{"compound": "FeSnSe2", "space_group": "#14", "method": "DFT (PBE)", "largest atomic magnetic moment [μ_B]": 1.73, "magnetic polarization J [T]": 0.00, "magnitude of the spin polarisation of the Fermi-level density of states [%]": 0.0, "energy gain of the FM state over the most stable alternative spin configuration [meV per magnetic atom]": -54}
{"compound": "hexagonal palladium monotelluride", "system": "+1.5% biaxial strain in (0001), no Poisson relaxation", "method": "r2SCAN meta-GGA", "near-Fermi-level density of states (DOS, window half-width ≈ 0.2 eV) [states/eV per atom]": 0.516, "mean Fermi velocity ⟨v_F⟩ [10⁵ m/s]": 5.706, "polarization-averaged intraband plasma energy [eV]": 5.609, "in-plane Drude plasma frequency [eV]": 5.097, "c-axis unscreened plasma energy [eV]": 6.513, "orientation-averaged ρλ product [10⁻¹⁶ Ω m²]": 10.36}
{"compound": "Y2CH2", "space_group": "#164", "method": "HSE06+D3", "mean atomic volume [Å³ per atom]": 13.4, "experiment": "volume 13.88 Å³/atom (diffraction)"}
{"compound": "AlReO4", "space_group": "#13", "method": "r2SCAN meta-GGA", "net magnetic moment μ [μB per atom]": 0.00}
{"compound": "CoFeCrS4", "space_group": "#91", "system": "transition: Curie", "method": "r2SCAN linear response", "Weiss constant θ from linear-response J_ij [K]": -743}
{"compound": "Ge2Te3I4", "space_group": "P-3m1", "method": "r2SCAN+D4, averaged at 300 K", "average effective mass of holes [m0]": 0.74}
{"compound": "WO3", "space_group": "P63", "method": "HSE06 hybrid DFT", "theoretical minimum direct band gap [eV]": 3.71, "experiment": "WO3 (P21/c): smallest direct gap 3.5 eV (direct optical gap, photoelectrochemical)"}
{"compound": "ZnGeAsP", "space_group": "#26", "method": "HSE06 hybrid DFT", "theoretical bandgap energy [eV]": 0.49}
{"compound": "NH4GaHBr3", "space_group": "#198", "method": "HSE06+D3", "theoretical minimum direct band gap [eV]": 5.96, "crystallographic density D_x [g/cc]": 2.71, "energy above the convex hull of competing phases [meV atom⁻¹]": 19}
{"compound": "ThZn2C2", "space_group": "#164", "method": "HSE06+D3", "theoretical minimum direct band gap [eV]": 1.48, "crystallographic density D_x [g/cc]": 9.33}
{"compound": "CoFeF6", "space_group": "#4", "method": "r2SCAN+U", "mean atomic volume [Å³ per atom]": 12.0}
{"compound": "KYS2", "space_group": "#166", "method": "PET-OMAD-S (machine-learned potential)", "G_VRH [GPa]": 28.94, "Hill Young's modulus E_H [GPa]": 71.26, "elastic modulus C11 [GPa]": 92.31, "elastic modulus C12 [GPa]": 22.79, "elastic modulus C13 [GPa]": 24.09, "elastic modulus C33 [GPa]": 72.67}